Calculated properties

formula	space group	theory	remark	Pugh's ratio B/G	longitudinal elastic wave velocity (vl) [km s⁻¹]	shear-wave speed cs [km s⁻¹]	Debye velocity [km s⁻¹]	Debye temperature (ΘD) [K]	κ_min [W m⁻¹ K⁻¹]	experiment
C18H28N2O2	P-1, #2	r2SCAN+rVV10	-	2.03	3.99	2.18	2.43	365	1.2	-
HfPd3In2	Cmmm	r2SCAN	metallic, and in good metals electrons carry most of the heat	3.07	4.09	1.95	2.19	250	0.65	-
AgZnPdF6	C2/c, #15	r2SCAN	-	3.41	3.73	1.71	1.93	238	0.68	-
Sn4AsTe2Se	P2/m	r2SCAN+rVV10	metallic, and in good metals electrons carry most of the heat	2.08	3.72	2.01	2.25	220	0.47	-
Sr2Rh2CuGe3	Amm2, #38	r2SCAN	metallic, and in good metals electrons carry most of the heat	1.89	4.70	2.62	2.92	320	0.75	-
LaYSe3	Pnma	r2SCAN+rVV10	-	2.10	4.44	2.39	2.67	268	0.58	-
MgCd2ZnO4	Imma	r2SCAN	-	2.48	5.96	3.05	3.42	454	1.3	-
ordered Hg0.25Cd0.75Se	Pmn2_1, #31	r2SCAN+rVV10	-	3.97	3.40	1.48	1.67	162	0.38	-
Rb3HTe	Pm-3m, #221	r2SCAN+rVV10	-	1.36	2.90	1.77	1.95	179	0.34	-
LaSiTe3	P21/c	r2SCAN+rVV10	-	2.06	3.35	1.82	2.03	190	0.39	-
Mg2CoGe	P6_3/mmc, #194	r2SCAN	metallic, and in good metals electrons carry most of the heat	1.37	5.97	3.63	4.01	472	1.2	-
YBiSn2O7	Imma, #74	r2SCAN	-	1.99	6.38	3.50	3.90	491	1.3	-
PbSc2S4	Pnma, #62	r2SCAN	-	1.99	5.16	2.83	3.15	336	0.77	-
BaMg2Sb2	P-3m1, #164	r2SCAN+rVV10	-	1.46	4.20	2.51	2.78	260	0.51	-
Zr3WN6	Cmc2_1, #36	r2SCAN	-	2.32	6.42	3.36	3.76	482	1.4	-
Ti4Pd3Al2	C2/m, #12	r2SCAN	metallic, and in good metals electrons carry most of the heat	3.04	5.50	2.63	2.96	354	0.96	-
CaCuAu4Al2	R-3m, #166	r2SCAN	metallic, and in good metals electrons carry most of the heat	2.93	3.45	1.67	1.88	212	0.54	-
C6H2N6O2	P2_1/c, #14	r2SCAN+rVV10	-	2.37	4.52	2.35	2.63	361	1.1	-
SrPdAuGe2	I-4m2	r2SCAN	metallic, and in good metals electrons carry most of the heat	2.66	3.81	1.90	2.14	232	0.56	-
AgHf4N3	R-3m, #166	r2SCAN	metallic, and in good metals electrons carry most of the heat	1.83	5.14	2.89	3.22	399	1.1	-
VMnAs	P4/nmm, #129	r2SCAN	metallic, and in good metals electrons carry most of the heat	2.36	5.11	2.66	2.98	360	0.96	-
Mn4GaC2As	P-6m2, #187	r2SCAN	metallic, and in good metals electrons carry most of the heat	1.67	6.30	3.64	4.04	534	1.5	-
Y3NS3	Pnma, #62	r2SCAN	-	1.96	5.39	2.97	3.31	357	0.83	-
BaGeV2O8	P-3	r2SCAN	-	1.05	4.57	2.96	3.24	398	0.99	-
La2ZnP	Cmcm	r2SCAN+rVV10	metallic, and in good metals electrons carry most of the heat	2.21	4.15	2.20	2.46	241	0.52	-
silver hexachlororhenate	R-3, #148	r2SCAN+rVV10	-	3.37	2.80	1.29	1.45	153	0.38	-
Nb2CoB2	P4/mbm	r2SCAN	metallic, and in good metals electrons carry most of the heat	1.47	7.89	4.72	5.22	692	1.9	-
Hf2TiNi2Rh2As4	Pm	r2SCAN	metallic, and in good metals electrons carry most of the heat	2.33	5.03	2.63	2.94	347	0.90	-
zinc-blende CuCl	F-43m	r2SCAN	-	6.14	4.02	1.47	1.67	186	0.54	longitudinal speed of sound = 3.512 km/s (zincblende, Hill average from single-crystal stiffnesses, ultrasonic pulse), transverse speed of sound = 1.456 km/s (zincblende, Hill average from single-crystal stiffnesses, ultrasonic pulse), Debye temperature = 180.4 K (from elastic constants)
Ti5NbAl2	I4/mmm, #139	r2SCAN	metallic, and in good metals electrons carry most of the heat	2.48	6.25	3.20	3.58	415	1.1	-
Ni3Rh4	Cm, #8	r2SCAN	metallic, and in good metals electrons carry most of the heat	2.02	5.88	3.21	3.58	458	1.3	-
C26H32N2	P-1, #2	r2SCAN+rVV10	-	2.33	4.03	2.11	2.36	348	1.1	-